Calculated properties

1. NaCa₃Gd₄Ti₃Ta₄NbO₂₈ in P1, #1: r2SCAN with the gap of HSE06, with independent particles film's extinction coefficient k at 193 nm 1.09, film's refractive index n at 193 nm 2.52
2. CuInTeS(010) surface in Cc, #9, Cu termination above S, from the bulk band edges: HSE06 surface ionization energy 5.56 eV
3. NbMo4Si in Amm2: vdW-DF3-opt1 volume 15.3 Å³/atom
4. BaNb₂O₃(PO₄)₂ in R-3c, #167: r2SCAN shear modulus 46.3 GPa, Young's modulus 104 GPa, Poisson ratio 0.13, density 4.22 g/cm³, hydrostatic bulk modulus 46.2 GPa, universal anisotropy index 0.57
5. fcc Ar, +1.6% biaxial strain in the (111) plane, other dimensions held: HSE06+BSE binding energy of the lowest direct exciton 2.519 eV, energy of the lowest bright exciton 7.639 eV, refractive index at 589 nm with excitons 1.387 [lab value: Ar (solid, Fm-3m): exciton binding energy = 2.36 eV (depends on the exciton model applied); unstrained Ar (solid, Fm-3m): refractive index = 1.29 (20 K)]
6. CaNiRuGa₂ in I-4m2, #119: r2SCAN electrons per atom (filled shells, Ga 4p) 2.5, band centre from the Fermi level (filled shells, Ga 4p) -2.70 eV
7. corundum-type In₂S₃, +3.6% shear strain between [11-20] and [1-100]: LDA computed smallest direct gap 0.384 eV [lab value: unstrained In2S3 (β, tetragonal, spinel type, I41/amd): smallest direct gap = 2.03 eV]
8. NaMgF3 in Cmcm: a hybrid's calculation of manganese's light (HSE06 ΔSCF on r2SCAN+U's structure, scaled to measurement) energy of Mn²⁺'s emission 2.004 eV
9. HfMoWO₈ in P3m1, #156: HSE06+BSE binding energy of the lowest direct exciton 1.528 eV, energy of the lowest bright exciton 3.624 eV, refractive index at 589 nm with excitons 2.012
10. Fe₂ZnSi in P4/mmm, #123: TM volume 11.0 Å³/atom
11. Al (111) bonded to Hf-ended SrHfO₃ (010) (orthorhombic perovskite structure): r2SCAN+rVV10 (remark: this method failed its lab check) work of separation 1.11 J/m², work of adhesion (at most twice the metal's surface energy) 1.11 J/m², contact angle 86 degrees
12. glassy Ge₃₂Te₂₁Se₂₈S₁₉: r2SCAN+rVV10 (remark: a learned potential made the glass) density 4.24 g/cm³